Simulation summary

[r²SCAN] Mg4Ir2B3 [C2/m]: formation energy from the elements = -0.40 eV atom⁻¹
[r²SCAN] MgMn5Rh6 [Immm]: V/N = 14.1 A^3/atom
[r²SCAN] La2MgAu4Ge3 [P-4m2]: average volume of lanthanum atoms by Bader partitioning = 22.6 Å^3, average volume of magnesium atoms by Bader partitioning = 6.3 Å^3, average volume of gold atoms by Bader partitioning = 26.1 Å^3, average volume of germanium atoms by Bader partitioning = 18.9 Å^3
[r2SCAN+rVV10] C12H12N4O2S [P-1]: electron effective mass mn* (density of states) = 5.2 m_0, CB effective density of states at room temperature = 2.9e+20 cm^-3, E_CB2 − E_CB1 = 0.01 eV, effective mass of a hole (m*h) = 6.7 m_0, effective hole mass for density of states calculations = 6.2 m_0, 300 K effective density of valence-band states NV = 3.8e+20 cm^-3
[HSE] InGaN2 [R3m], at 16 GPa: calculated smallest direct gap = 1.593 eV [observed: In0.5Ga0.5N (alloy, wurtzite, P63mc): band gap = 1.75 eV (film, 295 K, optical absorption)]
[HSE] Na2Pb(CO3)2 [R-3]: calculated Eg (direct) = 4.91 eV, calculated electronic band gap Eg with SOC included = 4.39 eV, calculated spin-orbit-corrected direct band-gap energy = 4.57 eV
[r²SCAN] Pb4PtIr3O14 [R-3m], (21-31) surface: E_surf = 1.14 J m-2
[r2SCAN+rVV10 shifted to the HSE06 gap] C12H20CoN6O8S2 [C2/m]: static index of refraction (electronic only) = 1.76, high-frequency dielectric constant = 3.11, optical constant n at 589 nm = 1.82, static electronic birefringence = 0.563, birefringence at a wavelength of 589 nm = 0.652, optical absorption edge at 1 μm⁻¹ (direct transitions only) = 3.62 eV
[r²SCAN] ordered Hf2.5Ti2.5Si3 [Amm2]: average partial charge on hafnium by Bader partitioning = 1.15 e, average partial charge on titanium by Bader partitioning = 1.14 e, average partial charge on silicon by Bader partitioning = -1.91 e
[PBEsol+DMFT] CoPd2Ni9 [P4/mmm]: largest screened d-shell local moment in the paramagnetic phase = 1.461 μB, max. instantaneous d moment = 1.822 μB, quasiparticle mass enhancement = 2.708
[r2SCAN+U] YVW2O8 [P2/c]: 300 K effective density of valence-band states NV = 1.2e+20 cm^-3, spacing between the uppermost valence band and the next one of like spin = 0.02 eV, absolute VBM↑–VBM↓ separation = 2.34 eV
[r²SCAN] AuGa2 [Fm-3m]: Au–Ga nearest-neighbor distance = 2.64 angstrom
[r²SCAN] Pt2Cu3Zn4 [C2/m]: ρλ figure of merit along the worst transport axis = 14.3 ×10⁻¹⁶ Ω m²
[r²SCAN] Y3IrCu3 [C2/m]: volume-normalised absorption cross-section of a small spherical particle in water over 400–700 nm = 19 μm²/μm³, volume-normalised absorption cross-section of a small spherical particle in water over 700–1350 nm = 5.9 μm²/μm³
[r2SCAN and r2SCAN+rVV10] CaAl2Cl8 [I4_1/acd]: high-frequency dielectric constant = 2.50, index of refraction = 1.58, birefringence = 0.002, sub-bandgap reflectance = 0.051, electronic part of the polarisability (αel) = 24.6 Å³ per formula unit, ωLO,max = 544 cm^-1
[r2SCAN + SOC] Ag2Al2Te3Se [C2], electrons: largest ratio of power factor to scattering time at 600 K with a thermopower of at least 100 μV/K in magnitude = 4.2 ×10¹⁰ W/(m K² s), largest ratio of power factor to scattering time at 900 K with a thermopower of at least 100 μV/K in magnitude = 10 ×10¹⁰ W/(m K² s)
[r²SCAN] Ag14InBi [P4/mmm]: average partial charge on silver by Bader partitioning = -0.04 e, average partial charge on indium by Bader partitioning = 0.41 e, average partial charge on bismuth by Bader partitioning = 0.19 e
[r²SCAN] Ti2Ta3W2 [C2/m]: reflectivity at 450 nm = 48 %, reflectivity at 550 nm = 51 %, reflectivity at 633 nm = 55 %, reflectivity at 650 nm = 56 %
[r2SCAN + SOC] anti-Ruddlesden-Popper Sr4P2O [I4/mmm]: undoped conductivity σ along lattice vector a divided by scattering time τ at 900 K = 0.00074 ×10¹⁸ per Ω m s, conductivity-to-relaxation-time ratio (undoped, c direction, 900 K) = 0.00024 ×10¹⁸ per Ω m s
[r2SCAN+rVV10] ordered AgInTe1.5Se0.5 [C2], T = 300 K: median mean free path Λ of thermal energy carriers = 46 nm, median group velocity of heat-carrying phonons = 1.5 km/s, τ_median of heat-conducting phonons = 29 ps
[r²SCAN] BaAgGa2 [R-3m]: principal EFG component Vzz at the Ba site = -4.94 ×10²¹ V/m², (Vxx − Vyy)/Vzz at the Ba site = 0.00, Ba quadrupolar coupling magnitude = 28.2 MHz, highest NQR transition frequency for Ba = 14.1 MHz, principal EFG component Vzz at the Ag site = 8.47 ×10²¹ V/m², (Vxx − Vyy)/Vzz at the Ag site = 0.00
[r²SCAN] orthorhombic LuFeO3 [Pnma], (100) surface, 8.3 Å film: E_vac − E_CBM = 4.43 eV
[r²SCAN] Zr10Ge6C [P-31m]: superconducting gap Δ = 0.024 meV, London magnetic penetration depth = 98 nm, coherence length in the superconducting state = 1900 nm, phonon-enhanced Sommerfeld coefficient = 24 mJ/(K² mol of formula units), spin-summed Fermi-level DOS = 0.43 per eV per atom, unscreened plasma frequency = 2.3 eV
[LDA] Y2SbTe [R-3m]: calculated energy gap = 0.00 eV
[r²SCAN] MgZn2WN4 [I-42m] (remark: signs depend on the cell's orientation): d14 = -2.7 pC/N, d36 = -5.6 pC/N
[r²SCAN] ordered PbZr0.5Ti0.5O3 [P4mm]: refractive index for light polarized perpendicular to the c axis = 2.425, refractive index nc (E ∥ c) = 2.358 [observed: PbZr0.5Ti0.5O3 (alloy, P4mm): refractive index = 2.54 (film, ellipsometry at 633 nm)]
[r²SCAN] Ca3RhZn [Pmmn]: Rh–Zn nearest-neighbor distance = 2.46 angstrom, Ca–Rh nearest-neighbor distance = 2.91 angstrom
[HSE06 with spin-orbit coupling where it matters, at 300 K] PtGeIrAsS2 [Pca2_1]: electron density-of-states effective mass (HSE06) = 1.55 m_0
[GGA-PBEsol] AlB2N2P [I-4m2]: wavenumber of the lowest-lying optical phonon at the Brillouin zone centre (negative if imaginary) = 276.9 cm^-1
[r²SCAN] Y3Rh2Au [P4/mmm]: volume-normalised absorption cross-section of a small spherical particle in water over 400–700 nm = 26 μm²/μm³, volume-normalised absorption cross-section of a small spherical particle in water over 700–1350 nm = 6.5 μm²/μm³
[r²SCAN] wurtzite MnO: calculated density = 4.58 g/cm^3, signed distance to the hull of all other phases (positive above) = 8 meV per atom, crystal binding energy relative to isolated atoms = 4.94 eV atom⁻¹ [observed: MnO (Fm-3m): density = 5.44 g/cm³ (293 K); MnO (rock-salt, Fm-3m): cohesive energy = 4.75 eV per atom]
[r²SCAN] Ba3Pt2Zn4 [C2/m]: ωp = 3.72 eV, root mean square (RMS) electron velocity on the Fermi surface = 4.47 ×10⁵ m/s, ρλ = 17.9 ×10⁻¹⁶ Ω m², minimum plasma energy ħω_p = 3.19 eV, Drude plasma energy (maximum over directions) = 4.08 eV, ρ × λ (best axis) = 16.0 ×10⁻¹⁶ Ω m²